First-principles data

cubic VMnFeAl [F-43m] / PET-OMat-S (machine-learned potential) / polycrystalline shear modulus in the Voigt-Reuss-Hill approximation 103.7 GPa / E_VRH 262.1 GPa / elastic tensor component C11 300.8 GPa / elastic tensor component C12 126.7 GPa / elastic tensor component C44 116.6 GPa / ν_H 0.264
orthorhombic MnB4 [Pnnm], (101) slab, terminated by B over B and Mn / r2SCAN / outward displacement of the outermost B atoms relative to the slab centre -0.10 Å
LiSrIn2Br5 [Cmc21] / r2SCAN+rVV10 / electric field gradient V_zz at Li 0.064 ×10²¹ V/m² / EFG asymmetry (Li) 0.06 / Li quadrupolar coupling magnitude 0.062 MHz / highest NQR transition frequency for Li 0.031 MHz / electric field gradient V_zz at Sr 2.27 ×10²¹ V/m² / EFG asymmetry (Sr) 0.31
tetragonal Y2RuAlC [P4/mmm] / r2SCAN / 4d-projected local density of states at the Fermi level per eV per yttrium atom 0.40 / 4d-projected local density of states at the Fermi level per eV per ruthenium atom 0.73 / 3p-projected local density of states at the Fermi level per eV per aluminum atom 0.38 / 2p-projected local density of states at the Fermi level per eV per carbon atom 0.17
monoclinic LaGa3O6 [C2/c], wavelength: 213, thickness: 1200, diameter: 40, bias: 3, gap: HSE06, bands: semilocal, electron mobility: 122 / a device simulation on DFT inputs (remark: with an input set by hand) / electron mobility in the photodiode 122.0 cm²/(V s)
orthorhombic LaCuAuGa2 [Imm2] / r2SCAN / Cu quadrupolar coupling magnitude 2.71 MHz / highest NQR transition frequency for Cu 1.43 MHz
tetragonal DyCu2Si2 [I4/mmm], (100) slab, thickness t = 5.9 Å / PBEsol / net magnetic moment μ 0.95 μB/atom
orthorhombic Ba2NiRh2 [Immm] / r2SCAN (remark: metallic, and in good metals electrons carry most of the heat) / B/G ratio 3.19 / longitudinal speed of sound 3.43 km s⁻¹ / transverse speed of sound 1.61 km s⁻¹ / average acoustic velocity 1.82 km s⁻¹ / Debye temperature T_D 189 K / minimum lattice thermal conductivity 0.45 W m-1 K-1
MgAl2O4 [Imma] / r2SCAN / C44 170 GPa / C55 160 GPa / C66 91.1 GPa
monoclinic Sr2InTaO6 [C2/m], positive charge carriers (holes) / r2SCAN with spin–orbit coupling / thermoelectric power (TEP) at 300 K with doping of 1e+18 per cubic centimetre 751 μV K⁻¹ / thermoelectric power (TEP) at 300 K with doping of 1e+19 per cubic centimetre 553 μV K⁻¹ / thermoelectric power (TEP) at 300 K with doping of 1e+20 per cubic centimetre 356 μV K⁻¹ / thermoelectric power (TEP) at 300 K with doping of 1e+21 per cubic centimetre 171 μV K⁻¹
rock-salt BaO, (001) biaxial strain, ε = +1% / PET-OMat-S (machine-learned potential) (remark: without LO-TO splitting) / highest-frequency Γ mode without LO–TO splitting 116 cm-1; vs measured: unstrained BaO (Fm-3m): highest zone-centre phonon 146 cm⁻¹ (infrared TO mode)
HfO2 [Pmn21], (100) surface, 3.4 Å film / MS1 / surface ionisation energy 7.32 eV
monoclinic Ba2LaUS6 [P2_1/c] / r2SCAN+rVV10 / electron effective mass m* 7.60 m₀
orthorhombic YPtZn [Pnma] / r2SCAN / reflection dip wavelength λ_dip 410 nm / reflectivity at the bottom of the spectral dip 42 %
glassy Se53Ge36P11 / r2SCAN+rVV10 (remark: a learned potential made the glass) / ρ 4.275 g cm⁻³ / modulus of elasticity 21.930 GPa / mean coordination 2.814 / mean bond length 2.390 Å / energy of formation -0.124 eV atom⁻¹
monoclinic SrBe2B [C2/m], (010) slab / r2SCAN+rVV10 / surface energy σ 0.55 J/m2
tetragonal NiPt3 [P4/nmm], keeping the IrPt3 lattice / r2SCAN / density of electronic states g(E) within roughly 0.2 eV on either side of the Fermi level 1.291 states/eV per atom / spin polarization around the Fermi energy -36.18 % / largest on-site spin moment 0.906 μB
Au(111) on VSi2(0001) / r2SCAN+rVV10 / work of separation W_sep 2.54 J/m2 / metal–substrate work of adhesion W_a (not exceeding 2σ_metal) 2.45 J/m2 / Young contact angle θ_Y 0 ° / interface distance d_int 2.20 Å
Mo3Ni [Cmmm] / r2SCAN / imaginary part of the interband dielectric function at 0.5 eV 77 / imaginary part of the interband dielectric function at 0.75 eV 50 / imaginary part of the interband dielectric function at 1 eV 41 / imaginary part of the interband dielectric function at 1.25 eV 42 / imaginary part of the interband dielectric function at 1.5 eV 41 / imaginary part of the interband dielectric function at 2 eV 34
MoSi2-type Ti2Pd, (100) biaxial strain, ε = -3% / PBEsol (remark: without LO-TO splitting) / highest-frequency Γ mode without LO–TO splitting 326 cm-1
rhombohedral Ca2Rh3In [R-3m] / MS-B86bl / volume 19.4 Å3/atom
Au2SeCl2 [P-1] / r2SCAN+rVV10 / mean Bader effective charge Q_B of Au 0.35 e / mean Bader effective charge Q_B of Se 0.12 e / mean Bader effective charge Q_B of Cl -0.41 e
glassy Hf18.18La18.18O63.64, In-on-Hf substitution, site average / HSE06 (remark: this method missed its lab check; a learned potential made the glass; only 1 of 6 sites gave a value) / ε_vert(-1→0) − E_VBM -0.06 eV / vertical transition level (-1 → 0), depth below the conduction band minimum 5.46 eV
Ba6Ag2Al [Immm] / r2SCAN / J_s 0.001 T / spin polarization P at the Fermi energy -18 %
B2 GdRh / r2SCANh / heat of formation -0.85 eV atom⁻¹; vs measured: formation enthalpy -140 kJ/mol (by direct synthesis calorimetry)
tetragonal LaFe4Al8 [I4/mmm], at 5 gigapascals / PBEsol+DMFT / maximum long-time d-shell magnetic moment in the paramagnetic phase 1.075 μB / largest equal-time local magnetic moment of any d shell 1.965 μB / quasiparticle mass renormalization 2.720
tetragonal TiNbCN [P4mm] / SOGGA / volume 10.2 Å3/atom
orthorhombic Cs2TlMgCl5 [Immm] / HSE06 / computed E_g^dir 5.39 eV / computed band gap including spin-orbit coupling 5.11 eV / computed smallest same-k valence-to-conduction gap with SOC 5.14 eV
4H-SiC, V_Si-mediated Al_Si diffusion, -1 charge state, unpaired electrons: 2 / r2SCAN (remark: this method missed its lab check) / E_m in the (0 0 1) plane 4.77 eV
orthorhombic TeO2 [Pca2_1] / the Bethe-Salpeter equation (on r2SCAN's bands) / E_b^BSE (lowest singlet exciton) 0.405 eV / energy of the first bright exciton relative to the lowest singlet exciton 0.000 meV / energy of the first non-dark singlet exciton relative to the lowest singlet 0.000 meV / total oscillator strength of the lowest bright exciton 1.91 per nm³ / lowest bright exciton oscillator strength for optimally polarised light 5.7 per nm³ / E(S_1) − E(T_1) 159.2 meV
orthorhombic SrLuCuSe2S [Cmcm] / r2SCAN / electric field gradient V_zz at Se 7.80 ×10²¹ V/m² / EFG asymmetry (Se) 0.07 / electric field gradient V_zz at S 4.05 ×10²¹ V/m² / EFG asymmetry (S) 0.66 / S quadrupolar coupling magnitude 6.80 MHz / highest NQR transition frequency for S 3.64 MHz
K2SnBr6 [P21/c] / r2SCAN+rVV10 / convex hull distance ΔE_hull 0.0 meV per atom / cohesive energy (E_coh) 2.94 eV atom⁻¹ / mass density 3.90 g cm⁻³ / formation energy with SOC -1.359 eV atom⁻¹; vs measured: formation enthalpy -1214 kJ/mol, or -1.398 eV per atom (at 298 K, by solution calorimetry); K2SnBr6 (phase not stated): density 3.78 g/cm³